First-principles data

Calculations on fluorite-type PtGa2 (Fm-3m) with PBE+SOC yield a calculated electronic band gap of 0.00 eV. Experiment gives it a band gap of 0 eV (CaF2 type, a metal, no gap).
Calculations on SrCu2Ge2 (I4/mmm) with r²SCAN yield a calculated electronic band gap of 0.00 eV.
With HSE06, we obtain for NaHP2O6 (P1) a calculated electronic band gap of 7.25 eV.
Calculations on CaPbO3 (Pnma) with HSE06 yield a calculated electronic band gap of 1.71 eV.
Calculations on rock-salt CaS (Fm-3m) (+2.4% uniaxial strain along [001], other dimensions held) with PBEsol yield a calculated electronic band gap of 2.21 eV. Measurements on unstrained CaS (Fm-3m) find a band gap of 4.4 eV (indirect).
With DD-r2SCANH with spin-orbit coupling, we obtain for TlLuSe2 (R-3m) a calculated electronic band gap of 1.61 eV.
With HSE06@PBE, we obtain for Ge3Si5 (P-4m2) a calculated electronic band gap of 1.02 eV.
Calculations on cubic perovskite lanthanum aluminate (-4.5% strain along [111], no Poisson relaxation) with HSE06 yield a calculated electronic band gap of 4.81 eV. Measurements on unstrained LaAlO3 (amorphous) find a band gap of 5.6 eV.
Calculations on MgHgPb (P4mm) with r²SCAN yield a calculated electronic band gap of 0.00 eV.
With HSE06, we obtain for K2SrTe2 (P-3m1) a calculated electronic band gap of 2.91 eV.
With LAK, we obtain for wurtzite AlN (P63mc) (-1% biaxial strain in the (0001) plane) a calculated electronic band gap of 5.58 eV. As measured, unstrained AlN (2H, P63mc) has a band gap of 6.2 eV (300 K).
Calculations on Sr3HfTi2O9 (P4/mmm) (+6.75% shear, axes [100] and [001]) with HSEsol (remark: doubtful: the cell may not be fully relaxed) yield a calculated electronic band gap of 3.09 eV.
With HSE06, we obtain for CuGaS2 (Cm) a calculated electronic band gap of 1.60 eV. In experiments on CuGaS2 (chalcopyrite, I-42d), the band gap is 2.5 eV (298 K).
Calculations on KMgP (P4/nmm) with r²SCAN yield a calculated electronic band gap of 2.31 eV.
With HSE06, we obtain for NaCu2NbS4 (P-42m) a calculated electronic band gap of 2.69 eV.
Calculations on CuScS2 (P1) with r²SCAN yield a calculated electronic band gap of 1.27 eV. In experiments on CuScS2 (P3m1), the band gap is 1.8 eV (optical absorption).
Calculations on cristobalite-type boron phosphate (I-4) with PBE0 yield a calculated electronic band gap of 10.13 eV.
With r²SCAN, we obtain for Ba2TiO4 (barium orthotitanate) (Cmcm) a calculated electronic band gap of 2.53 eV.
With HSE06@PBE, we obtain for Ba2AsCl (R-3m) (lattice parameters set to Ba2PCl values) a calculated electronic band gap of 1.58 eV.
With HSE06+D3, we obtain for Cd(NH3)I (R-3m) a calculated electronic band gap of 1.82 eV.
With r2SCAN+rVV10, we obtain for 1T-titanium ditelluride (under biaxial strain of -2.4% in the (0001) plane) a calculated electronic band gap of 0.00 eV. When unstrained TiTe2 (P-3m1) is measured, the band gap is 0 eV (metallic, no gap).
Calculations on SmOI (samarium oxyiodide) (R-3m) with HSE06 (remark: 4f levels left out) yield a calculated electronic band gap of 3.11 eV.
With GW (G0W0@r2SCAN), we obtain for NaNbN2 (R-3m) (start: r²SCAN) a calculated electronic band gap of 1.79 eV.
With DD-r2SCANH with spin-orbit coupling, we obtain for Pb2GeF8 (C2/m) a calculated electronic band gap of 7.74 eV.
Calculations on Cd2ZnSe3 (I-4m2) with HSE06@PBE yield a calculated electronic band gap of 1.60 eV. In experiments on Cd2ZnSe3 (alloy, P63mc), the band gap is 1.99 eV (295 K, photoluminescence).
With HSE06, we obtain for ScSCl (Pmmn) a calculated electronic band gap of 3.05 eV.
With HSE06, we obtain for Hg3Re2O8 (P-1) a calculated electronic band gap of 2.89 eV.
With r²SCAN, we obtain for CeNiSb (P63/mmc) a calculated electronic band gap of 0.00 eV.
Calculations on AlBN2 (Imm2) with r²SCAN yield a calculated electronic band gap of 2.85 eV.
With DD-r2SCANH with spin-orbit coupling, we obtain for LiReO4 (lithium perrhenate) (I-4) a calculated electronic band gap of 9.11 eV.
With HSE06, we obtain for Li2SrMgF6 (R3) a calculated electronic band gap of 9.50 eV.
With r²SCAN, we obtain for A15 vanadium-gallium a calculated electronic band gap of 0.00 eV. In experiments on it, the band gap is 0 eV (β, Cr3Si type, a metal, no gap).